Simulation summary

Within BEEF-vdW, CuMnO2 in C2/m is found to have a bulk modulus of 96 GPa. In experiments on CuMnO2 (C2/m), the bulk modulus is 116 GPa (monoclinic distorted delafossite, powder, synchrotron XRD in diamond anvil cell).
orthorhombic Sn5Au6Pr3 in #59 was studied in r²SCAN, where its electrons per atom (filled shells, Pr 5d) equals 2.3, its band centre from the Fermi level (filled shells, Pr 5d) equals -2.49 eV, its electrons per atom (filled shells, Au 5d) equals 9.6, its band centre from the Fermi level (filled shells, Au 5d) equals -5.00 eV, its electrons per atom (filled shells, Sn 5s) equals 1.5 and its band centre from the Fermi level (filled shells, Sn 5s) equals -7.68 eV.
Within HSE06, F on the Se site in tetragonal Ba2TeSe2 in #139 (remark: further charges may be stable) is found to have a transition level above valence band (+1/-1) of 0.88 eV and a transition level below conduction band (+1/-1) of 1.09 eV.
Within r²SCAN, monoclinic Sn5S2Te3 in #8 (+1% biaxial strain in the (001) plane) is found to have a lowest optical phonon at the zone centre (negative if imaginary) of 33.78 cm⁻¹.